We ran PET-OMat-S (machine-learned potential) on Al4AsB2N5 (P3m1) and found that its incompressibility is 79 GPa.
When Zr3TiC2Ge2 (P3m1) is calculated with DFT (PBEsol), the incompressibility is 156 GPa.
When Ca2Ge3Ni4Rh (P-4m2) is calculated with DFT (r2SCAN), the incompressibility is 115 GPa.
When PSb3Sn2Zn2 (C2) is calculated with PET-OMAD-S (machine-learned potential), the incompressibility is 50 GPa.
We ran r²SCAN+rVV10 on BaSn3S4 (Pm) and found that its incompressibility is 39 GPa.
We ran DFT (r2SCAN) on BaCrO4 (barium chromate) (I41/a) and found that its incompressibility is 67 GPa. Measurements on BaCrO4 (Pnma) find a bulk modulus of 53 GPa.
When As4Ba4Pd3Si16 (P-43n) is calculated with DFT (r2SCAN), the incompressibility is 80 GPa.
We ran DFT (r2SCAN) on Ca8MgN4 (I4/m) and found that its incompressibility is 49 GPa.
We ran r²SCAN+rVV10 on vacancy-ordered double perovskite potassium hexachlorotitanate and found that its incompressibility is 21 GPa.
We ran DFT (r2SCAN) on Y4AuZn3 (P4/mmm) and found that its incompressibility is 71 GPa.
When CuLa2NiPd (P21/m) is calculated with DFT (r2SCAN), the incompressibility is 55 GPa.
When CaGa3GeNi (I4mm) is calculated with DFT (r2SCAN), the incompressibility is 78 GPa.
When AlCu2InS4 (I-42m) is calculated with DFT (r2SCAN), the incompressibility is 82 GPa.
When Au9LiPd2 (P-3m1) is calculated with PET-OMat-S (machine-learned potential), the incompressibility is 127 GPa.
We ran r²SCAN+rVV10 on ClIrPr (R-3m) and found that its incompressibility is 48 GPa.
We ran DFT (PBEsol) on PbSeSnTe (P2/m) and found that its incompressibility is 49 GPa.
We ran DFT (r2SCAN) on AlNbZr2 (Cmcm) and found that its incompressibility is 118 GPa.
When CoF5Y (C2/c) is calculated with PET-OMat-S (machine-learned potential), the incompressibility is 87 GPa.
When AlCo2GaMn2Pd2 (P-4m2) is calculated with DFT (r2SCAN), the incompressibility is 159 GPa.
We ran DFT (r2SCAN) on RhIr2Cu (C2/m) and found that its incompressibility is 294 GPa.
When BiGdPd (F-43m) is calculated with DFT (r2SCAN), the incompressibility is 84 GPa.
We ran DFT (r2SCAN) on B20 MnSi (P213) and found that its incompressibility is 189 GPa. Measurements on it find a bulk modulus of 164 GPa.
When NbGa (Cmcm) is calculated with DFT (PBEsol), the incompressibility is 171 GPa.
When CrCuTa2 (Fm-3m) is calculated with GAM, the incompressibility is 199 GPa.